Computed values

As measured, WIr (Pmma) has a volume of 14.78 Å³/atom (diffraction). Within PET-MAD-S 1.6 (machine-learned potential), B19 WIr is found to have a cell volume per atom of 14.9 Å³ per atom. Within r2SCAN meta-GGA, Zr2TiN3 (space group Immm) is found to have a cell volume per atom of 11.3 Å³ per atom. Within r2SCAN meta-GGA, CaCu2SiSe4 (space group I-42m) is found to have a cell volume per atom of 23.1 Å³ per atom. AgAl3As2Se2 (space group P-4m2) was studied in HSE06 hybrid DFT, where its cell volume per atom equals 23.9 Å³ per atom. stannite Cu2MnSnS4 (space group I-42m) was studied in r²SCAN+U, where its cell volume per atom equals 20.7 Å³ per atom. tetragonal RbIn4I5 (space group I4/m) (+0.75% isotropic strain within the (001) plane) was studied in PET-OMAD-S (machine-learned potential), where its cell volume per atom equals 41.4 Å³ per atom. Within r²SCAN+rVV10, rhombohedral ordered Hg0.5Cd0.5Cl (space group R-3m) is found to have a cell volume per atom of 30.9 Å³ per atom. cubic Pd2AgZn (space group Fm-3m) was studied in HISS, where its cell volume per atom equals 15.2 Å³ per atom. When unstrained Al4CO4 (Cmc21) is measured, the volume is 12.46 Å³/atom (diffraction). orthorhombic aluminum tetraoxycarbide (space group Cmc21) (under uniaxial strain of +1% in the [001] direction) was studied in r2SCAN meta-GGA, where its cell volume per atom equals 12.4 Å³ per atom. Within r²SCAN+rVV10, orthorhombic Cu2CdSnTe2Se2 (space group Fmm2) is found to have a cell volume per atom of 26.9 Å³ per atom. Within r2SCAN meta-GGA, tetragonal Sr2MgIr4Ga3 (space group P-4m2) is found to have a cell volume per atom of 19.2 Å³ per atom. rhombohedral RbNa2LaBr6 (space group R3) was studied in r²SCAN+rVV10, where its cell volume per atom equals 34.2 Å³ per atom. Within r²SCAN+rVV10, IrSe2F (space group R3m) is found to have a cell volume per atom of 20.3 Å³ per atom. CrSCl (space group Pmmn) was studied in r²SCAN+rVV10, where its cell volume per atom equals 19.9 Å³ per atom. As measured, IrSi3 (P63mc) has a volume of 13.57 Å³/atom (diffraction). Within HSEsol, hexagonal iridium trisilicide (space group P63mc) is found to have a cell volume per atom of 15.0 Å³ per atom. tetragonal LiNi3O4 (space group I41) was studied in r²SCAN+U, where its cell volume per atom equals 8.8 Å³ per atom. Within r2SCAN meta-GGA, orthorhombic PbIn2O5 (space group Pnma) is found to have a cell volume per atom of 13.2 Å³ per atom. Within PET-OMat-S (machine-learned potential), monoclinic Y2Ni6AlTl3 (space group C2/m) (+3% isotropic strain within the (100) plane) is found to have a cell volume per atom of 17.8 Å³ per atom. monoclinic RbLiCaBr4 (space group P21/m) was studied in r²SCAN+rVV10, where its cell volume per atom equals 30.4 Å³ per atom. Nb3VGa2C2 (space group P3m1) was studied in DFT (PBEsol), where its cell volume per atom equals 13.6 Å³ per atom. orthorhombic FeGa2TeO8 (space group Cmmm) was studied in r²SCAN+U, where its cell volume per atom equals 10.3 Å³ per atom. Within HSE06+D3(BJ), monoclinic ordered MgTe0.5S0.5 (space group Cm) is found to have a cell volume per atom of 25.5 Å³ per atom. Within DFT (PBEsol), rhombohedral ordered Ta0.2Nb0.8As (space group R-3m) (under 6 GPa) is found to have a cell volume per atom of 17.1 Å³ per atom. monoclinic Cu2SiSe3 (space group Cc) (+0.75% isotropic strain within the (010) plane) was studied in r2SCAN meta-GGA, where its cell volume per atom equals 20.9 Å³ per atom. Within r²SCAN+U, rhombohedral RbIn2NpI6 (space group R3) is found to have a cell volume per atom of 49.7 Å³ per atom. tetragonal CaNbNO2 (space group I4cm) was studied in optB88-vdW, where its cell volume per atom equals 12.7 Å³ per atom. monoclinic Sc5ZrN4 (space group C2/m) was studied in r2SCAN meta-GGA, where its cell volume per atom equals 14.1 Å³ per atom. Hf2TiFe3 (space group P4/mmm) was studied in r2SCAN meta-GGA, where its cell volume per atom equals 14.5 Å³ per atom. Within r2SCAN meta-GGA, rhombohedral Y5Hf3N8 (space group R-3m) is found to have a cell volume per atom of 13.3 Å³ per atom. Within r²SCAN+rVV10, tetragonal SrEu2SbI3 (space group P4/mmm) is found to have a cell volume per atom of 40.2 Å³ per atom. Within DFT (PBEsol), orthorhombic ordered ZrSe0.5S0.5 (space group Imma) is found to have a cell volume per atom of 18.5 Å³ per atom. hexagonal SrPdTe (space group P-6m2) was studied in r²SCAN+rVV10, where its cell volume per atom equals 26.3 Å³ per atom.